Computed values

At the r2SCAN+rVV10 level, Cs4IrSbCl12 (P4/mmm, tetragonal) shows a mean atomic volume of 29.2 Å³/atom.
According to DFT-PBEsol, TiSi2C3 (P3m1, trigonal) has a lowest ω_opt(Γ) (< 0 if imaginary) of 128.4 cm^-1, a κl,avg (300 K) of 118.8 W/mK, a κph(300 K) perpendicular to the c axis of 149.8 W/mK, a c-axis κ_lat at 300 K of 56.85 W/mK and a directionally averaged lattice thermal conductivity at 300 K without isotope scattering of 134.2 W/mK.
According to DFT-PBEsol, LiSbSe2 (R-3m) has a lowest ω_opt(Γ) (< 0 if imaginary) of 60.32 cm^-1.
At the DFT (r2SCAN) level, Na4CaSb2 (R-3m, rhombohedral) shows a high-frequency dielectric constant of 7.76.
According to r2SCAN+D4, Lu2(CN2)Br4 (C2/m, monoclinic) has a heat of formation of -1.56 eV/atom.
According to r2SCAN+rVV10, TlAcSnCl6 (P3, trigonal) has a wavenumber of the lowest optical phonon at the Γ point of 21 cm^-1, a highest phonon frequency at Γ with the non-analytical term correction of 244 cm^-1 and a mean polar phonon frequency of 54 cm^-1.
At the DFT-PBEsol level, Nb4Si2CN (P-3m1) (on the lattice of Nb4Al2CN) shows a mean nearest-neighbour (NN) spacing of 2.349 angstrom and an average Si-site bond length (12 nearest neighbors) of 2.923 angstrom.
Experiment gives unstrained BN (cubic, F-43m) a thermal conductivity of 760 W/(m K) (300 K). At the DFT-PBEsol level, cubic BN (+1.5% [110] uniaxial strain) shows a lowest ω_opt(Γ) (< 0 if imaginary) of 1008 cm^-1, a κl,avg (300 K) of 800.7 W/mK and a directionally averaged lattice thermal conductivity at 300 K without isotope scattering of 1681 W/mK.
At the HSE06@PBE level, K2NiF4-type Ba2ZrO4 shows a calculated smallest valence-to-conduction band gap at the same k-point of 5.116 eV.
When ZrAs (hexagonal, P63/mmc) at ambient pressure is measured, a = 3.8, c = 12.87 Å. According to DFT (r2SCAN), TiP-type ZrAs (P6_3/mmc, hexagonal) (P = 8 GPa) has an a of 3.749 angstrom, a c-axis length of 12.72 angstrom, a density ρ of 7.127 g/cm^3, a mean nearest-neighbour (NN) spacing of 2.657 angstrom, a shortest As nearest-neighbour distance of 2.626 angstrom and a longest As bond length in the first coordination shell of 2.748 angstrom.
At the DFT (r2SCAN) level, CaPd3 (Pm-3m, cubic) shows a density ρ of 8.73 g/cm^3, a signed distance to the hull of all other phases (positive above) of 47 meV atom⁻¹, an atomization energy per atom of 4.12 eV/atom and a density of states at the Fermi level of 0.72 per eV per atom.
At the G₀W₀@r2SCAN (with r2SCAN's spin-orbit coupling added) level, BaPbS2 (R-3m) shows a calculated spin-orbit-corrected G0W0 minimum direct gap of 2.43 eV and a calculated difference between the direct and fundamental band gaps (G0W0+SOC) of 0.00 eV.
According to DFT (r2SCAN), RhCdH (P4/mmm) has a magnetic moment per atom of 0.00 μ_B/atom.
At the DFT-PBE level, ZrTaGe2 (R-3m, rhombohedral) shows a heat of formation of -0.34 eV/atom.
At the r2SCAN+rVV10 level, RbAu (Cmcm, orthorhombic) shows a magnetic moment per atom of 0.00 μ_B/atom.
At the r2SCAN+U level, HeCoF3 (P4/mbm, tetragonal) shows a density ρ of 3.57 g/cm^3.
According to DFT-PBE, Cr3C2N (R-3m) has a K0 of 332 GPa.
According to DFT (r2SCAN), ReTe2 (Pa-3, cubic) has a maximum magnetic moment on an individual atom of 0.79 μB, a Js of 0.17 T, a modulus of the electron spin polarization P(EF) of 93 % and an energy by which FM order is favored over the best competing order of 13 meV per magnetic atom.
According to DFT (r2SCAN), In2WO6 (Pbcn) has a density ρ of 7.75 g/cm^3, a signed distance to the hull of all other phases (positive above) of -1 meV atom⁻¹ and an atomization energy per atom of 5.37 eV/atom.
At the r2SCAN+rVV10 level, Cs2CoGaO4 (P1, triclinic) shows a maximum magnetic moment on an individual atom of 2.56 μB, a Js of 0.00 T and an energy by which FM order is favored over the best competing order of -202 meV per magnetic atom.
At the DFT (r2SCAN) level, LaFe2As2 (I4/mmm, tetragonal) shows a K0 of 88 GPa.
At the r2SCAN+U, averaged at 300 K level, spinel Ni2GeO4 shows a ⟨mh*⟩ of 2.88 m_0.
According to AMSET in r2SCAN with spin-orbit coupling, iron pyrite (FeS2) (temperature: 300, carriers: holes, doping: 19) has an AMSET thermopower at 300 K for 10¹⁹ cm⁻³ hole doping of 682 μV/K.
At the WC level, SnPbTe2 (P4/mmm, tetragonal) shows a mean atomic volume of 32.8 Å³/atom.
At the rev-vdW-DF2 level, Pt2Te3 (P-3m1, trigonal) shows a heat of formation of -0.17 eV/atom.
Measurements on MoO3 (Pnma) find a static permittivity of 35 (298 K). According to PBE+D3(BJ), MoO3 (Ama2) has a static dielectric constant ε0 of 10.3.
At the r2SCAN+U level, LiCdWF8 (I-4, tetragonal) shows a maximum magnetic moment on an individual atom of 0.50 μB and an energy by which FM order is favored over the best competing order of 0.0 meV per magnetic atom.
According to HSEsol, KLiAl2Se4 (I-4, tetragonal) has a heat of formation of -1.18 eV/atom.
At the r2SCAN+rVV10 level, RbGeBr3 (R3c, rhombohedral) shows a heat of formation of -1.17 eV/atom.
According to DFT (r2SCAN), zinc-blende AlP (F-43m) (-1% biaxial strain in the (001) plane) has a me* of 0.32 m_0.
According to PBEsol+DMFT at 600 K, paramagnetic, CoF3 (C2/c, monoclinic) (double counting: following, kelvin: 600) has an Eg (DMFT, paramagnetic) of 4.2 eV, a maximum persistent local moment μ_loc (one Cartesian component, paramagnetic DMFT) of 3.8 μB and a largest equal-time local moment ⟨m_z²⟩^(1/2) from dynamical mean-field theory (DMFT) of 3.83 μB.
In the lab, Nb3Sb (Pm-3n) at ambient pressure shows a resistivity of 72 μΩ cm (single crystal, 300 K, four-probe ac). At the DFT-PBEsol level, Nb3Sb (Pm-3n) (at 9 GPa) (remark: doubtful) shows a resistivity ρ at 300 K of 50.4 μΩ·cm.